Computed values

[r2SCAN] tetragonal Hf1 In3 Sc12 (space group P4/mmm, #123): occupation n_5p per In atom = 2.9, band center ε_5p − EF of occupied In states = -1.90 eV
[r2SCAN+rVV10] monoclinic C₁₂H₂₀O₅ (space group C2, #5): electron effective mass at 7° from the normal to the ab plane = 3.6 m₀, effective electron mass in the b direction = 6.2 m₀
[r2SCAN+rVV10] orthorhombic Ba3 Ge1 Se5 (space group Pnma, #62): average Bader charge of Ba = 1.47 e, average Bader charge of Ge = 1.03 e, average Bader charge of Se = -1.09 e
[r2SCAN+U] monoclinic At2 Cu1 O6 (space group P2₁, #4): E_hull = 0.0 meV atom⁻¹, D_calc = 7.66 g/cm3, formation energy per atom including spin-orbit coupling = -0.412 eV per atom
[r2SCAN] orthorhombic O3 Sb2 (space group Pccn, #56), neutral oxygen monovacancy, 4c site (0.25, 0.25, 0.52), under O-rich conditions: unrelaxed E_form = 4.20 eV, change in total magnetization = 0.0 Bohr magnetons
[r2SCAN] WC-type CrC: formation enthalpy = 0.09 eV per atom
[PBEsol] trigonal Cd2 Cu2 Mg3 P4 (space group P3̄m1, #164): formation enthalpy = -0.32 eV per atom
[r2SCAN] monoclinic Ag1 Au3 Ga1 In1 (space group P2₁/m, #11): (ρλ)_max (worst transport axis) = 15.5 ×10⁻¹⁶ Ω m²
[r2SCAN] Ti6IrNi (space group Pm-3): formation enthalpy = -0.39 eV per atom
[r2SCAN] rhombohedral Ir3 Mg2 Ti2 (space group R3̄m, #166): modulus of the titanium nuclear quadrupole coupling e²Qq/h = 24.7 MHz, position of the highest-frequency peak in the titanium NQR spectrum = 5.29 MHz
[r2SCAN+rVV10 shifted to the HSE06 gap] monoclinic Cl6 Cu1 K1 Pb1 (space group C2, #5): refractive index n for 589 nm light polarised at 23° to the c axis = 2.07, refractive index at 589 nm in a direction 29° from the a axis = 2.26, index of refraction along b at a wavelength of 589 nm = 2.49
[r2SCAN] rhombohedral Ag1 Cr1 S2 (space group R3m, #160) (remark: without LO-TO splitting): highest optical phonon frequency at Γ = 385 cm⁻¹
[rVV10] orthorhombic Br1 H3 Pb1 (space group Cmc2₁, #36): shear modulus (VRH average) = 3.98 GPa, aggregate Young's modulus Y (VRH) = 10.89 GPa, Poisson's ratio (Hill) = 0.370
[r2SCAN] tetragonal Rb1 S4 Y1 (space group P4/nbm, #125) (remark: without LO-TO splitting): highest optical phonon frequency at Γ = 486 cm⁻¹
[r2SCAN] tetragonal Nd4 O9 Ru2 (space group P4̄, #81): D_calc = 7.02 g/cm3, signed distance to the hull of all other phases (positive above) = 101 meV atom⁻¹
[r2SCAN+U] CsPuTaO6 (space group Imma): formation enthalpy = -2.78 eV per atom
[r2SCAN] orthorhombic Al1 As3 Ba3 (space group Cmce, #64): cell volume per atom = 32.9 Å3/atom [lab value: volume = 32.33 Å³/atom (200 K, diffraction)]
[HSE06] trigonal C3 Nb4 Ta1 V1 (space group P3m1, #156), boron replacing carbon (next to 3 Nb and 3 V), substitution level 1/12: DOS within ~0.4 eV of EF = 0.282 states/eV per atom
[r2SCAN+rVV10] tetragonal Co4 Ge5 Ta1 (space group P4/mmm, #123): formation enthalpy = 0.08 eV per atom
[r2SCAN] tetragonal Cr1 In3 Ti4 (space group P4/mmm, #123): density of states at the Fermi energy = 0.57 per eV per atom
[r2SCAN] trigonal As2 P2 Ti3 Zr1 (space group P3m1, #156): cell volume per atom = 17.0 Å3/atom
[LAK] Cr2N (space group P-31m): cell volume per atom = 10.9 Å3/atom [lab value: volume = 9.97 Å³/atom (diffraction)]
[r2SCAN+rVV10] orthorhombic Au1 Bi1 Rb2 (space group Cmcm, #63): stiffness matrix element C11 = 33.6 GPa, stiffness matrix element C12 = 11.2 GPa, stiffness matrix element C13 = 4.8 GPa, stiffness matrix element C22 = 34.7 GPa, stiffness matrix element C23 = 17.4 GPa, stiffness matrix element C33 = 22.1 GPa
[r2SCAN shifted to the HSE06 gap] trigonal Ge2 O8 Sr3 Zn1 (space group P3̄m1, #164): refractive index n (λ → ∞) = 1.81, high-frequency dielectric constant = 3.27, n at 589 nm = 1.83, birefringence Δn at long wavelengths = 0.059, birefringence at a wavelength of 589 nm = 0.061, Abbe number Vd = 47
[r2SCAN+rVV10] monoclinic Bi2 S6 Tl3 Y1 (space group C2/m, #12): stiffness matrix element C11 = 91.4 GPa, stiffness matrix element C12 = 27.7 GPa, stiffness matrix element C13 = 35.5 GPa, stiffness matrix element C22 = 91.4 GPa, stiffness matrix element C23 = 35.4 GPa, stiffness matrix element C33 = 73.8 GPa
[r2SCAN with HSE06 band edges] monoclinic Cu1 Nb1 O3 (space group P2₁/c, #14), copper monovacancy, under the most favorable growth conditions for the defect (remark: further charges may be stable): E_f(q = -1, EF = E_VBM) = 0.70 eV
[r2SCAN+rVV10] AgBi6S9 (space group C2/m): density of states at the Fermi energy including spin-orbit interaction = 0.12 per eV per atom
[r2SCAN+rVV10 with HSE06 band edges] rhombohedral Ge1 I2 La2 (space group R3̄m, #166), zirconium replacing lanthanum, under the most favorable growth conditions for the defect: E_f(q = +1, EF = E_VBM) = 0.37 eV, E_f(q = 0, EF = E_VBM) = 1.06 eV
[r2SCAN] c-Zr3N4 (space group I-43d), temperature: 300, carriers: electrons, doping: 19: AMSET n-type PF_best/PF_worst at 300 K and the optimal doping for the best axis = 1.0, peak n-type ZT at 300 K with an assumed lattice thermal conductivity = 0.51, deformation potential Ξ of the conduction band = 0.9 eV, optical dielectric constant (AMSET input) = 11.2, AMSET input static dielectric constant ε0 = 44.0
[r2SCAN with HSE06 band edges] tetragonal O6 Sc2 Sr3 (space group I4/mmm, #139), strontium monovacancy, Wyck. 4e, frac. coords [0, 0, 0.18] (remark: further charges may be stable): 0–0 transition energy for electron capture starting from charge state -1 = 3.24 eV, lattice reorganization energy λ (e⁻ capture, initial q = -1) = 0.91 eV, mean phonon energy Eph for capture of an electron by the -1 charge state = 57 meV, lower-bound estimate of the Huang–Rhys parameter S for electron trapping in charge state -1 = 16.0, classical barrier height Eb for radiationless electron capture at defect charge -1 = 1.50 eV, free-to-bound emission peak (radiative electron capture, initial q = -1) = 2.33 eV
[r2SCAN+rVV10 with HSE06 band edges] Fm3̄m BaO(100) deposited on P6₃/mmc Na₃Sb(0001): valence band lineup (BaO measured from Na₃Sb) = -1.65 eV, conduction band lineup (BaO measured from Na₃Sb) = 0.68 eV
[r2SCAN+SOC] KAuGeS3 (space group P21/c): spin splitting of the valence band = 0.00 meV, α (VB spin splitting) = 0.00 eV Å, spin-splitting energy ΔE (CB) = 0.00 meV, conduction-band spin-splitting coefficient α = 0.00 eV Å